Computed values

crystal & space group & case & observed & method & volume [Å³/atom] \\
\hline
La4NiZn3 & P4/mmm & - & - & r2SCAN & 25.3 \\
chalcopyrite MgSiN2 & I-42d & - & - & r2SCAN & 10.6 \\
monoclinic Fe$_{3}$Co$_{4}$Pd & Pm & -0.75% biaxial strain in the (001) plane & - & EAM (force field) & 11.7 \\
trigonal KSrPuF$_{6}$ & P-31c & - & - & r2SCAN & 19.6 \\
trigonal Sn$_{4}$TiSSe$_{9}$ & P3m1 & - & - & r2SCAN+rVV10 & 25.3 \\
orthorhombic BaCuCmS$_{3}$ & Cmcm & - & - & r2SCAN & 23.9 \\
La6Co3Te & P21/m & - & - & r2SCAN & 28.5 \\
VCr3Pd12 & P4/mmm & - & - & r2SCAN & 14.7 \\
Ti2Fe2In & P4/mbm & - & - & PET-OMat-S (machine-learned potential) & 15.4 \\
K4Pu3SbTe8 & R-3m & - & - & r2SCAN+rVV10 & 36.2 \\
rhombohedral SrTaN$_{2}$ & R-3m & - & - & PBEsol & 12.9 \\
monoclinic InSiS & P2/m & - & - & r2SCAN+rVV10 & 21.5 \\
Zn7BeTe8O32 & C2 & - & - & r2SCANh & 11.0 \\
cubic SrCa$_{3}$O$_{4}$ & Pm-3m & - & - & r2SCAN & 14.7 \\
monoclinic Hf$_{5}$TiRh$_{8}$In$_{2}$ & P2/m & +1.2% biaxial strain in the (100) plane & - & PET-OMAD-S (machine-learned potential) & 16.7 \\
tetragonal Rb$_{2}$CaF$_{2}$I$_{2}$ & I4/mmm & - & - & r2SCAN & 29.5 \\
tetragonal SrPdZnGe$_{2}$ & I-4m2 & - & - & r2SCAN & 19.8 \\
orthorhombic In$_{4}$Te$_{3}$ & Pnnm & - & volume 31.62 Å³/atom (diffraction) & SCAN & 32.9 \\
cubic EuF$_{2}$ & - & - & volume 16.23 Å³/atom (diffraction) & HSE06 & 16.8 \\
tetragonal CaAlSb & I4/mmm & - & - & PET-OMAD-S (machine-learned potential) & 24.3 \\
monoclinic InSbO$_{3}$ & P2$_{1}$/c & - & - & r2SCAN+rVV10 & 15.9 \\
monoclinic RbNbF$_{5}$ & C2/c & - & - & r2SCAN & 18.4 \\
trigonal Fr$_{2}$PuF$_{6}$ & P-3m1 & - & - & r2SCAN+U & 21.9 \\
orthorhombic HfZr$_{2}$Ru$_{4}$Ge$_{4}$ & Immm & - & - & PET-OMat-S (machine-learned potential) & 16.7 \\
monoclinic KNa$_{2}$Sc$_{3}$Se$_{6}$ & Cm & - & - & r2SCAN & 24.5 \\
tetragonal CrFe$_{6}$Ge & P4/mmm & - & - & r2SCAN & 12.0 \\
L12 Ni$_{3}$In & - & - & - & PET-OMat-S (machine-learned potential) & 13.0 \\
rock-salt ScP & Fm-3m & - & volume 18.74 Å³/atom (diffraction) & r2SCAN & 18.9 \\
orthorhombic LaCuO$_{3}$ & Pbcm & - & LaCuO3 (P4/mmm): volume 11.59 Å³/atom (diffraction) & SevenNet-0 (machine-learned potential) & 14.1 \\
triclinic C$_{8}$H$_{5}$ClN$_{4}$ & P-1 & - & volume 11.48 Å³/atom (187 K, diffraction) & r2SCAN+D4 & 11.1 \\
monoclinic Cs$_{2}$WO$_{4}$ & C2/m & - & - & r2SCAN & 23.4 \\
monoclinic Ni$_{6}$Zn$_{5}$Ga & P2/m & - & - & r2SCAN & 11.6 \\